Mn3Ni2Ga (space group Pmmm, orthorhombic), transition: Curie; PBE force theorem; Weiss constant θ from force-theorem J_ij: 291 K
MnWI5 (space group Cmme); r2SCAN+U+rVV10; average volume per atom: 40.0 Å^3/atom
tetradymite-type Bi2Te2Se, 2D slab, 1L; r2SCAN+D3(BJ); cleaving energy: 0.31 J m⁻²
LiMgNiIn (space group F-43m, cubic); phonons alone in r2SCAN, at 300 K; mean free path of conduction electrons at 300 K with the r2SCAN meta-GGA: 16.7 nm
chromium thiobromide (CrSBr) (space group Pmmn, orthorhombic), 2D slab, 1L; DFT-LDA; theoretical energy gap: 0.28 eV [observed: CrSBr (Pmmn): optical gap = 1.32 eV (film, 7 layers, 4 K, micro-photoluminescence)]
4H-SiC, doped with 10^19.95 cm⁻³ Al, grown at 2200 °C with anion share 1; VASP (PBEsol with hybrid band edges); log10 p (cm^-3): 17.56; acceptor ionisation energy: 0.354 eV; decimal logarithm of the compensation charge density in cm⁻³: 17.3; dopant supersaturation: -0.329 eV
iron orthotantalate (FeTaO4) (space group I41md, tetragonal), start: r²SCAN; G0W0 from r2SCAN; G₀W₀(r²SCAN) bandgap: 2.78 eV; G0W0/r2SCAN lowest spin-allowed direct bandgap: 3.00 eV; energy separation between spin-up and spin-down conduction band edges from one-shot GW on r2SCAN: 0.00 eV; energy separation between the spin-up and spin-down valence band maxima in single-shot GW starting from r2SCAN: 0.00 eV
dizirconium carbide (Zr2C) (space group R-3m, rhombohedral); rev-vdW-DF2; volumetric mass density: 6.33 g/cc; energy above the convex hull of competing phases: 19 meV/atom; Fermi-level density of states: 0.53 per eV per atom